Simulation summary

Q: What does r2SCAN give for Ga5AlN4P2 (R3)?
A: The average volume per atom is 13.9 Å^3/atom.

Task: estimate the HSE12s+SOC result for cubic BaMoO3 (-3% [111] uniaxial strain).
Answer: average volume per atom 12.7 Å^3/atom

Task: estimate the LDA result for In3Ga3Sb2As2P2 (Cm).
Answer: average volume per atom 25.9 Å^3/atom

Q: What does SOGGA11 give for HfNbMo2C4 (Pmm2)?
A: The average volume per atom is 11.1 Å^3/atom.

Task: estimate the PBEsol result for LN-type O3SnZn.
Answer: average volume per atom 11.3 Å^3/atom

Task: estimate the HSE06 result for BC3Ru2 (Fmm2).
Answer: average volume per atom 8.7 Å^3/atom

Q: What does r2SCAN+rVV10 give for As7Cs2Na (P21/c)?
A: The average volume per atom is 32.4 Å^3/atom.
When As7Cs2Na (P21/c) is measured, the volume is 32.60 Å³/atom (200 K, diffraction).

Q: What does r2SCAN give for trigonal AgC2N3 (P3121) (+3% uniaxial strain along [1-100]) (remark: doubtful: two programs disagree under PBEsol)?
A: The average volume per atom is 14.5 Å^3/atom.
When unstrained AgC2N3 (Pnma) is measured, the volume is 14.53 Å³/atom (diffraction).

Task: estimate the r2SCAN result for Cs2AlHF4 (P4/mmm).
Answer: average volume per atom 20.7 Å^3/atom

Q: What does optB88-vdW give for BaNiO3 (P63mc) (+3% [11-20] uniaxial strain) (remark: doubtful)?
A: The average volume per atom is 13.6 Å^3/atom.
As measured, unstrained BaNiO3 (P63mc) has a volume of 13.20 Å³/atom (diffraction).

Task: estimate the r2SCAN result for Cu2PdY3 (P4/mmm).
Answer: average volume per atom 21.0 Å^3/atom

Q: What does r2SCAN+D3(BJ) give for WZnAl2 (I-4m2)?
A: The average volume per atom is 14.3 Å^3/atom.

Task: estimate the LDA result for Cs2Pt (Fm-3m).
Answer: average volume per atom 39.4 Å^3/atom

Q: What does r2SCAN+rVV10 give for HRbTe (Amm2)?
A: The average volume per atom is 31.3 Å^3/atom.

Q: What does r2SCAN give for MnV8 (I4/mmm)?
A: The average volume per atom is 12.9 Å^3/atom.

Q: What does r2SCAN+rVV10 give for CuF2I2Tl2 (P-1)?
A: The average volume per atom is 25.6 Å^3/atom.

Task: estimate the HSE06 result for Cd5Cu (P4/mmm) (remark: doubtful: it relaxed to a cell whose proportions differ from the given one's by over 8%).
Answer: average volume per atom 20.1 Å^3/atom

Task: estimate the GFN1-xTB (tight binding) result for Al3As5BGa (R3m).
Answer: average volume per atom 20.4 Å^3/atom

Task: estimate the HISS+SOC result for ordered In0.75Al0.25P (P3m1).
Answer: average volume per atom 23.9 Å^3/atom

Task: estimate the r2SCAN result for Fe2Mn2O9Tc2 (P-3c1).
Answer: average volume per atom 10.7 Å^3/atom

Task: estimate the r2SCAN+rVV10 result for GaO4Sb (I41md).
Answer: average volume per atom 10.7 Å^3/atom

Q: What does r2SCAN+rVV10 give for Cl2H2Th (R-3m)?
A: The average volume per atom is 19.1 Å^3/atom.

Task: estimate the r2SCAN result for C3Ga3Mo4Y2 (C2/c).
Answer: average volume per atom 14.8 Å^3/atom

Task: estimate the r2SCAN result for BiMgMnO6 (P-1).
Answer: average volume per atom 11.2 Å^3/atom

Task: estimate the HSE06 result for CdPb5Se3Te3 (P3m1) (-1.5% (11-20) biaxial strain).
Answer: average volume per atom 30.3 Å^3/atom

Q: What does r2SCAN+rVV10 give for Mg(NH3)2Cl2 (Imma)?
A: The average volume per atom is 11.0 Å^3/atom.

Task: estimate the r2SCAN+U result for FeLi4O6Pd (C2).
Answer: average volume per atom 8.8 Å^3/atom

Task: estimate the PBEsol result for As3SbSn2Zn2 (C2).
Answer: average volume per atom 26.4 Å^3/atom

Q: What does PET-OMAD-S (machine-learned potential) give for BiCuIn (P63mc)?
A: The average volume per atom is 23.2 Å^3/atom.

Task: estimate the MACE-MPA-0 (machine-learned potential) result for AgAuNa2Te2 (P-6m2).
Answer: average volume per atom 27.6 Å^3/atom

Task: estimate the r2SCAN result for Al2AuNi3 (P4/mmm).
Answer: average volume per atom 12.4 Å^3/atom

Task: estimate the PET-OMat-S (machine-learned potential) result for AlAs3GaIn2P (Fmm2).
Answer: average volume per atom 25.7 Å^3/atom